First-principles data

PBE gives rock-salt HfN in Fm-3m a compression modulus of 272 GPa. As measured, it has a bulk modulus of 260 GPa. r²SCAN+rVV10 predicts that monoclinic BiSbI2 in #12 has a density ρ of 6.18 g/cm^3, an energy relative to competing phases of 32 meV atom⁻¹ and a cohesive energy of the solid of 2.37 eV atom⁻¹. r²SCAN+rVV10 gives monoclinic PbAlF5 in #12 a compression modulus of 64 GPa. HSE06 predicts that cubic RaBaTh2O6 in #225 has a formation energy per atom of -3.34 eV atom⁻¹. PET-OMat-S+D3(BJ) (machine-learned potential) predicts that trigonal YScAlN3 in #156 (remark: without LO-TO splitting) has a highest phonon wavenumber at q = 0 (without LO–TO splitting) of 668 cm⁻¹. a learned potential, quasi-harmonic to first order, on a structure that the potential relaxed and DFT didn't gives tetragonal MgTcP in #129 an average linear thermal expansion coefficient at 300 K (machine-learning potential) of 7.4 ppm/K, an average linear CTE (300–1000 K, MLIP) of 8.1 ppm/K, a Grüneisen γ (300 K, ML potential) of 1.27, an αV KT (300 K, ML potential) of 2.91 MPa/K, a linear thermal expansion coefficient along the a axis at 300 K from a machine-learning potential of 4.1 ppm/K and a MLIP-predicted axial thermal expansion coefficient αb at 300 K of 4.1 ppm/K. r²SCAN+D4 gives La2CCl2 in P-3m1 a calculated VBM–CBM gap of 0.68 eV. r²SCAN predicts that rhombohedral Tl2Pb5Bi2Te10 in #166 has a cell volume per atom of 34.9 Å^3/atom. PET-OMAD-S (machine-learned potential) gives zinc-blende beryllium selenide in #216 a lattice thermal conductivity (κxx + κyy + κzz)/3 at 300 K of 111.8 W/m-K and a κl,avg (300 K, no isotope scattering) of 250.8 W/m-K. r²SCAN predicts that monoclinic sulfuric acid (H2SO4) in #15 has a formation energy per atom of -1.19 eV atom⁻¹. In experiments on H2SO4 (phase not stated), the formation enthalpy is -193.1 kcal/mol, or -1.196 eV/atom (from rhombic sulfur and gaseous elements). HSE06 gives tetragonal SrMg3O4 in #121 a magnetic moment of 0.00 Bohr magnetons per atom. r²SCAN gives triclinic BaHfSiO5 in #2 a density ρ of 6.48 g/cm^3 and a cohesive energy of the solid of 6.83 eV atom⁻¹. PBEsol predicts that ScAlN2 in P-4m2 (on the lattice of GaAlN2) has a lowest zone-centre optic mode frequency (negative when imaginary) of 263.5 cm⁻¹, an average ε∞ of 5.967, a zero-frequency electronic refractive index (directional average) of 2.443 and an extraordinary minus ordinary refractive index of 0.042. r²SCAN+rVV10 predicts that KInSnS4 in P21/m has a formation energy per atom of -0.92 eV atom⁻¹. HSE06 predicts that orthorhombic Cs3AgSn4 in #44 has a calculated minimum direct energy gap of 1.30 eV. r²SCAN predicts that CsMoF4 in P4/mmm has a magnetic moment of 0.00 Bohr magnetons per atom. PBE gives Mn3Fe in P-3m1 a calculated VBM–CBM gap of 0.00 eV. r²SCAN, averaged at 300 K predicts that tetragonal Tl2HgSnS4 in #121 has a direction-averaged hole mass of 0.74 m0. r²SCAN predicts that tetragonal KPt2N in #123 has a density ρ of 8.28 g/cm^3, a cohesive energy of the solid of 4.14 eV atom⁻¹ and a N(EF) of 0.652 per eV per atom. PBEsol gives tetragonal Ga2AlBN4 in #111 (+2.25% (001) biaxial strain, out-of-plane dimension fixed) a ⟨dNN⟩ of 1.769 angstrom, a shortest Al nearest-neighbour distance of 1.917 angstrom and a distance from Al to its farthest first-shell neighbor of 1.917 angstrom. r²SCAN gives orthorhombic CoGeAs in #31 (remark: the magnetic order is undecided) a magnetic moment of 0.08 Bohr magnetons per atom. HSE06, with the vacuum from r²SCAN+rVV10 predicts that orthorhombic Ra2ZnAs2(1 0 0) surface in #72 has a surface IP (HSE06) of 2.68 eV and a surface electron affinity χ calculated with HSE06 of 1.44 eV. r²SCAN predicts that rhombohedral LuIrSe3 in #148 has a modulus of rigidity of 44 GPa and a Young modulus of 113 GPa. r²SCAN+U+rVV10 gives orthorhombic RbNaMn2O4 in #59 a density ρ of 4.72 g/cm^3 and an energy relative to competing phases of 47 meV atom⁻¹. r²SCAN predicts that rhombohedral NiRh3Be3 in #148 has a largest atomic magnetic moment of 0.83 μ_B, a magnetization of 0.13 T, an abs((N_↑ − N_↓)/(N_↑ + N_↓)) at EF of 1 % and an energy of the lowest non-ferromagnetic order relative to the ferromagnetic state of 7 meV per magnetic atom. PBE gives YGaAlN3 in Cc an average electron effective mass of 0.68 m0. optB86b-vdW gives tetragonal LiTlF4 in #88 a cell volume per atom of 12.1 Å^3/atom. r²SCAN predicts that orthorhombic GeSi2C3 in #36 has a magnetic moment of 0.00 Bohr magnetons per atom. r²SCAN, of the electrons alone, at long wavelengths predicts that K2LiTlF6 in Fm-3m has an index of refraction (n) of 1.499 and an optical anisotropy Δn of 0.000. PET-OMAD-S (machine-learned potential) gives trigonal SnSi3 in #156 a cell volume per atom of 23.3 Å^3/atom. r²SCAN gives Mo6Co7 mu phase (remark: the magnetic order is undecided) a magnetic moment of 0.89 Bohr magnetons per atom. HSE06 predicts that monoclinic MnCrSeS in #8 has a calculated VBM–CBM gap of 1.80 eV.